Computed values

## TaNb2VSe8 [R3m]
r2SCAN+rVV10 results
volume per atom: 22 Å³/atom

## In2Li2GeSe6 [Cc, No. 9]
DFT (PBE) results
volume per atom: 27 Å³/atom
measured: volume 25.68 Å³/atom (296 K, diffraction)

## AuPt3Y2Ge4 [P-4m2, No. 115]
r2SCAN meta-GGA results
Y 4d contribution to N(E_F) in states per eV per Y atom: 0.63
Pt 5d contribution to N(E_F) in states per eV per Pt atom: 0.29
Au 5d contribution to N(E_F) in states per eV per Au atom: 0.13
Ge 4s contribution to N(E_F) in states per eV per Ge atom: 0.10
Ge 4p contribution to N(E_F) in states per eV per Ge atom: 0.31

## Y2SrSi3O10 [P-1, No. 2], strontium-on-yttrium antisite, Wyckoff position 2i (0.36, 0.75, 0.99), at the chemical potential limit that most favours the defect
r2SCAN with HSE06 band edges results
remark: further charges may be stable
defect formation enthalpy with the Fermi energy at midgap: -0.19 eV